r²SCAN+rVV10 predicts that TlCr2Se4 (P2/m) has an E above hull of 33 meV/atom, a cohesive energy (E_coh) of 3.64 eV per atom, a density of states at the Fermi energy of 0.32 per eV per atom, an unenhanced Sommerfeld coefficient γ of 5.25 mJ/(mol K²), a mass density of 5.98 g cm⁻³ and a formation energy E_f calculated with spin–orbit coupling (SOC) of -0.674 eV per atom. r²SCAN gives tetragonal La₈PdPt₅ (I4̄) an E above hull of 16 meV/atom, a cohesive energy (E_coh) of 5.62 eV per atom, a density of states at the Fermi energy of 1.06 per eV per atom, an unenhanced Sommerfeld coefficient γ of 35.0 mJ/(mol K²), a mass density of 9.48 g cm⁻³ and a formation energy E_f calculated with spin–orbit coupling (SOC) of -1.027 eV per atom. r²SCAN gives TiCuAs2 (P4/nmm) an E above hull of 82 meV/atom, a cohesive energy (E_coh) of 4.03 eV per atom, a density of states at the Fermi energy of 0.47 per eV per atom, an unenhanced Sommerfeld coefficient γ of 4.44 mJ/(mol K²) and a mass density of 6.97 g cm⁻³. PBEsol+DMFT gives MnGe (P213) a Sommerfeld parameter γ of 32.72 mJ/(mol K²). Measurements on it find a Sommerfeld coefficient of 16 mJ/(mol K²). PET-OMAD-S (machine-learned potential) gives CsCl-type ScCu a mean coefficient of linear thermal expansion at T = 300 K of 14.21 ppm/K, a Grüneisen constant γ at 300 K of 1.609, an isobaric heat capacity at 300 K of 48.62 J/(mol K) and an absolute entropy at 298.15 K of 73.22 J/(mol K). r²SCAN gives tetragonal Ge₃O₄ (P4₂/mbc) a Cv(50 K) of 21.0 J/(mol K), a Cv(100 K) of 55.3 J/(mol K), a Cv(200 K) of 107.1 J/(mol K), a Cv(298 K) of 135.1 J/(mol K), a Cv(600 K) of 162.4 J/(mol K) and a Cv(1000 K) of 170.1 J/(mol K). r²SCAN gives Ti2V2Rh (I4/mmm) an E above hull of 0.0 meV/atom, a cohesive energy (E_coh) of 5.24 eV per atom, a density of states at the Fermi energy of 0.84 per eV per atom, an unenhanced Sommerfeld coefficient γ of 9.85 mJ/(mol K²) and a mass density of 6.86 g cm⁻³. r²SCAN gives rhombohedral La₂FeRu₃ (R3̄m) an E above hull of 63 meV/atom, a cohesive energy (E_coh) of 5.34 eV per atom, a density of states at the Fermi energy of 0.93 per eV per atom, an unenhanced Sommerfeld coefficient γ of 13.08 mJ/(mol K²) and a mass density of 9.46 g cm⁻³. r²SCAN predicts that VPtB (Cmcm) has an E above hull of 38 meV/atom, a cohesive energy (E_coh) of 6.18 eV per atom, a density of states at the Fermi energy of 0.58 per eV per atom, an unenhanced Sommerfeld coefficient γ of 4.08 mJ/(mol K²), a mass density of 12.7 g cm⁻³ and a formation energy E_f calculated with spin–orbit coupling (SOC) of -0.661 eV per atom. r²SCAN gives monoclinic Ti₄Mo₂Al₃C₃ (C2/c) an E above hull of 53 meV/atom, a cohesive energy (E_coh) of 5.96 eV per atom, a density of states at the Fermi energy of 0.34 per eV per atom, an unenhanced Sommerfeld coefficient γ of 9.6 mJ/(mol K²) and a mass density of 5.15 g cm⁻³. r²SCAN predicts that rhombohedral BaPt₃ (R3̄m) has an E above hull of 0.0 meV/atom, a cohesive energy (E_coh) of 5.48 eV per atom, a density of states at the Fermi energy of 0.53 per eV per atom, an unenhanced Sommerfeld coefficient γ of 4.96 mJ/(mol K²), a mass density of 12.18 g cm⁻³ and a formation energy E_f calculated with spin–orbit coupling (SOC) of -0.685 eV per atom. r²SCAN+rVV10 gives orthorhombic Ba₂ZnS₃ (Pnma) a Cv(50 K) of 49.8 J/(mol K), a Cv(100 K) of 97.8 J/(mol K), a Cv(200 K) of 132.0 J/(mol K), a Cv(298 K) of 141.0 J/(mol K), a Cv(600 K) of 147.6 J/(mol K) and a Cv(1000 K) of 148.8 J/(mol K). r²SCAN predicts that tetragonal V₂CrZn (P4/mmm) has a cohesive energy (E_coh) of 3.56 eV per atom, a density of states at the Fermi energy of 0.26 per eV per atom, an unenhanced Sommerfeld coefficient γ of 2.44 mJ/(mol K²) and a mass density of 7.04 g cm⁻³. r²SCAN+rVV10 predicts that monoclinic La₄YSe₇ (Cm) has an E above hull of 24 meV/atom, a cohesive energy (E_coh) of 5.64 eV per atom, a density of states at the Fermi energy of 0.15 per eV per atom, an unenhanced Sommerfeld coefficient γ of 4.3 mJ/(mol K²) and a mass density of 5.72 g cm⁻³. r²SCAN gives cubic ScNiPdAl (F4̄3m) an E above hull of 30 meV/atom, a cohesive energy (E_coh) of 4.86 eV per atom, a density of states at the Fermi energy of 0.51 per eV per atom, an unenhanced Sommerfeld coefficient γ of 4.76 mJ/(mol K²) and a mass density of 6.64 g cm⁻³. r²SCAN gives monoclinic LaAs₂P (Pm) an E above hull of 43 meV/atom, a cohesive energy (E_coh) of 4.17 eV per atom, a density of states at the Fermi energy of 0.014 per eV per atom, an unenhanced Sommerfeld coefficient γ of 0.12 mJ/(mol K²) and a mass density of 5.57 g cm⁻³. r²SCAN predicts that triclinic La₃InCrS₇ (P1) has a vib. entropy (50 K) of 48 J/(mol K), a vib. entropy (100 K) of 139 J/(mol K), a vib. entropy (200 K) of 293 J/(mol K), a vib. entropy (298 K) of 400 J/(mol K), a vib. entropy (600 K) of 601 J/(mol K) and a vib. entropy (1000 K) of 751 J/(mol K). r²SCAN+rVV10 predicts that Pb4PuTe5 (I4/mmm) has an E above hull of 41 meV/atom, a cohesive energy (E_coh) of 3.53 eV per atom, a density of states at the Fermi energy of 0.25 per eV per atom, an unenhanced Sommerfeld coefficient γ of 5.9 mJ/(mol K²), a mass density of 8.36 g cm⁻³ and a formation energy E_f calculated with spin–orbit coupling (SOC) of -0.579 eV per atom. PBEsol+DMFT predicts that monoclinic Nb₃Co₄Ag (C2/m) has a Sommerfeld parameter γ of 40.568 mJ/(mol K²). r²SCAN gives cubic perovskite SrTaO₃ (Pm3̄m) an E above hull of 74 meV/atom, a cohesive energy (E_coh) of 6.78 eV per atom, a density of states at the Fermi energy of 0.22 per eV per atom, an unenhanced Sommerfeld coefficient γ of 2.65 mJ/(mol K²), a mass density of 8.02 g cm⁻³ and a formation energy E_f calculated with spin–orbit coupling (SOC) of -3.119 eV per atom. r²SCAN+rVV10 predicts that rhombohedral TaSb₃S₈ (R3̄m) has a Cv(50 K) of 80 J/(mol K), a Cv(100 K) of 173 J/(mol K), a Cv(200 K) of 253 J/(mol K), a Cv(298 K) of 277 J/(mol K), a Cv(600 K) of 294 J/(mol K) and a Cv(1000 K) of 298 J/(mol K). r²SCAN+U gives rhombohedral Mg₂TaMoO₆ (R3) a Cv(50 K) of 18 J/(mol K), a Cv(100 K) of 64 J/(mol K), a Cv(200 K) of 144 J/(mol K), a Cv(298 K) of 187 J/(mol K), a Cv(600 K) of 230 J/(mol K) and a Cv(1000 K) of 242 J/(mol K). r²SCAN+U gives monoclinic Am₂Ti₃O₈ (C2/m) an E above hull of 26 meV/atom, a density of states at the Fermi energy of 0.18 per eV per atom, an unenhanced Sommerfeld coefficient γ of 5.5 mJ/(mol K²), a mass density of 7.41 g cm⁻³ and a formation energy E_f calculated with spin–orbit coupling (SOC) of -3.321 eV per atom. r²SCAN+U predicts that monoclinic Ba₃FeSb₂O₉ (C2/m) has an E above hull of 13 meV/atom, a density of states at the Fermi energy of 0.08 per eV per atom, an unenhanced Sommerfeld coefficient γ of 2.9 mJ/(mol K²), a mass density of 6.84 g cm⁻³ and a formation energy E_f calculated with spin–orbit coupling (SOC) of -2.389 eV per atom.